Calculated properties

Q: What does r²SCAN+SOC give for Sc2Ni9Zn (P4/mmm)?
A: The magnetocrystalline anisotropy constant is 0.10 MJ/m³, the MCA energy is 0.010 meV per magnetic atom, the anisotropy field Ba is 1.2 T, the hardness parameter κ is 1.65, the theoretical maximum energy product is 9 kJ/m³ and the spin magnetization is 0.22 T.

Q: What does r²SCAN+SOC give for the (100) surface of Sc2Pt5Zn (Pbam) (5.6 Å film)?
A: The mean density of states in a window of roughly ±0.2 eV centred on EF is 0.401 states/eV per atom.

Q: What does SevenNet-0+D3(BJ) (machine-learned potential) give for arsenic substituting for oxygen (As_O) (3-fold site) in HfNb3O6 (R-3) (1 out of 24)?
A: The substitutional energy is 5.8 eV.

Task: estimate the PBEsol result for La2SnN (R-3m) (in the Y2SnN lattice) (remark: doubtful).
Answer: ħω_p,c 3.286 eV and ρλ product along [001] 18.00 10⁻¹⁶ Ω m²

Q: What does HSE06 give for Cs vacancy in CsHoCdTe3 (Cmcm) (remark: 4f levels left out)?
A: The (−/0) charge transition level above the VBM is 0.05 eV and the (−/0) charge transition level below the CBM is 2.15 eV.

Q: What does r2SCAN give for Sr2NiSn8 (P4/mmm)?
A: The Sr-4d N(EF) per eV per Sr atom is 0.25, the Ni-3d N(EF) per eV per Ni atom is 0.51, the Sn-5s N(EF) per eV per Sn atom is 0.071 and the Sn-5p N(EF) per eV per Sn atom is 0.32.

Task: estimate the GW (G₀W₀@PBEsol) result for InGaSSe (Pmn2_1) (biaxially strained by +2% in the (001) plane).
Answer: computed band gap Eg 2.2 eV

Q: What does r2SCAN give for Ca2YMg9 (R-3m)?
A: The Drude plasma energy ħΩ_p is 4.16 eV, the root-mean-square Fermi velocity is 5.64 ×10⁵ m/s, the resistivity–mean free path product (ρλ) is 17.0 ×10⁻¹⁶ Ω m², the lowest plasma frequency ωp is 4.10 eV, the largest principal plasma frequency is 4.28 eV and the figure of merit ρλ along the optimal transport axis is 16.0 ×10⁻¹⁶ Ω m².

Q: What does r²SCAN+rVV10 give for Ti5Si4 (100) [P4_12_12]/CdBr2 (0001) [P6_3mc] [4H polytype] (remark: this method failed a lab check: work of separation)?
A: The W_sep is 1.01 J/m2.

Q: What does r²SCAN with HSE06 band edges give for Se vacancy in BiRuSe (P21/c)?
A: The unpaired electron number in the q = -1 state is 1 and the unpaired electron number in the q = -2 state is 0.00.

Q: What does r²SCAN+rVV10 give for In2Ge2O7 (010) [C2/m]/ZnTiO3 (0001) [R-3]?
A: The W_sep is 1.54 J/m2, the shortest interatomic distance across the interface is 1.90 Å and the dipole potential step across the interface is 0.74 eV.

Task: estimate the r2SCAN result for HfNbV4 (F-43m).
Answer: μ_Hf 0.10 μB and μ_V 0.26 μB

Q: What does r2SCAN give for BaAl(BO3)F2 (P6_3/m) (for T = 300 K)?
A: The frequency at 50% cumulative lattice thermal conductivity for 100 nm grains is 84 cm^-1 and the frequency at 90% cumulative lattice thermal conductivity for 100 nm grains is 420 cm^-1.

Task: estimate the MACE-MPA-0+D3(BJ) (machine-learned potential) result for AgSe2TaO7 (Cmcm).
Answer: mean atomic volume 14 Å^3/atom
When it is measured, the volume is 13.96 Å³/atom (293 K, diffraction).

Task: estimate the r²SCANh result for Ca3Al2Cr3O12 (Ia-3d).
Answer: computed direct band gap 1.98 eV, density 3.88 g/cm³ and energy relative to competing phases 53 meV per atom

Task: estimate the PET-OMat-S+D3(BJ) (machine-learned potential) result for CsK2Ag3Sb2 (R-3m).
Answer: minimum optical phonon frequency ω_min at the Γ point (imaginary modes negative) 47.28 cm^-1

Task: estimate the r2SCAN result for Mo2SeS3 (Pnma).
Answer: K0 40 GPa

Task: estimate the r²SCAN+rVV10 result for CeSe2S (P21/m).
Answer: computed Eg (1L) 0.73 eV and computed minimum vertical band gap of the free-standing layer 0.78 eV

Q: What does HSE06 give for lanthanum substituting for strontium (La_Sr) in Sr2Bi2O2S3 (C2/m)?
A: The (−/+) charge transition level above the VBM is 1.84 eV and the (−/+) charge transition level below the CBM is 0.23 eV.

Task: estimate the r2SCAN result for Sr2Rh3CuZn4 (P-4m2).
Answer: spectral width of the hyperbolic regime 0.00 eV and average imaginary part of the interband relative permittivity (800–2500 nm) 38

Q: What does r²SCAN shifted to the HSE06 gap give for CaCuMg14O16 (P4/mmm)?
A: The refractive index extrapolated to infinite wavelength is 1.76, the high-frequency dielectric constant ε∞ is 3.10, the index of refraction at 589 nm is 1.84, the long-wavelength refractive-index anisotropy is 0.227, the birefringence Δn at 589 nm is 0.383 and the direct absorption onset at α = 1 μm⁻¹ is 3.12 eV.

Task: estimate the r2SCAN result for YPt2Al3 (P6/mmm).
Answer: Fermi-level density of states g(EF) in the presence of SOC 0.33 per eV per atom and cohesive energy with SOC 5.29 eV per atom

Q: What does PET-OMat-S (machine-learned potential) give for Ag2CdGeS2Te2 (Fmm2)?
A: The enthalpy of formation is -0.2 eV per atom.

Q: What does r2SCAN give for Mg15In4Ga (P4/mmm)?
A: The average Bader volume of Mg is 10.9 Å3, the average Bader volume of In is 55.4 Å3 and the average Bader volume of Ga is 50.8 Å3.

Task: estimate the r2SCAN result for Sc3GeSe2 (Immm).
Answer: linear strain along a (%) per 1% increase in volume 0.33, percent change in lattice parameter b per 1% change in volume 0.31 and percentage change in lattice constant c for a volume change of 1% 0.36

Q: What does r2SCAN give for InGaO3 (R-3)?
A: The mean static relative permittivity εs is 12.9, the average polar optical phonon (POP) energy is 73 meV and the average phonon energy ⟨ħω⟩ is 44 meV.

Q: What does r2SCAN give for Rb2TiO3 (Cmcm)?
A: The 4p-projected electron count per Rb site in the occupied bands is 6.0, the centre of gravity of the occupied Rb 4p states with respect to the top of the valence band is -9.66 eV, the 3d-projected electron count per Ti site in the occupied bands is 2.1, the centre of gravity of the occupied Ti 3d states with respect to the top of the valence band is -2.19 eV, the 2p-projected electron count per O site in the occupied bands is 5.0 and the centre of gravity of the occupied O 2p states with respect to the top of the valence band is -1.43 eV.

Task: estimate the SevenNet-0 (machine-learned potential) result for Sc2NbB6 (P6/mmm).
Answer: enthalpy of formation -0.9 eV per atom

Task: estimate the r2SCAN result for LiTiMoS4 (Imma).
Answer: K0 65 GPa

Task: estimate the PBEsol result for Ag2NaNbSe4 (I-42m) (in the K2NaNbSe4 lattice).
Answer: minimum optical phonon frequency ω_min at the Γ point (imaginary modes negative) -86.79 cm^-1

Task: estimate the r2SCAN result for V4CP2N (P-3m1).
Answer: average Bader charge of V 1.40 e, average Bader charge of C -1.72 e, average Bader charge of P -1.08 e and average Bader charge of N -1.70 e

Q: What does r2SCAN give for AuAsO4 (C2/c) (at 300 K)?
A: The κ-weighted median phonon group velocity for transport along the most conductive direction is 2.0 km/s and the median heat-carrier lifetime in the most thermally conductive direction is 27 ps.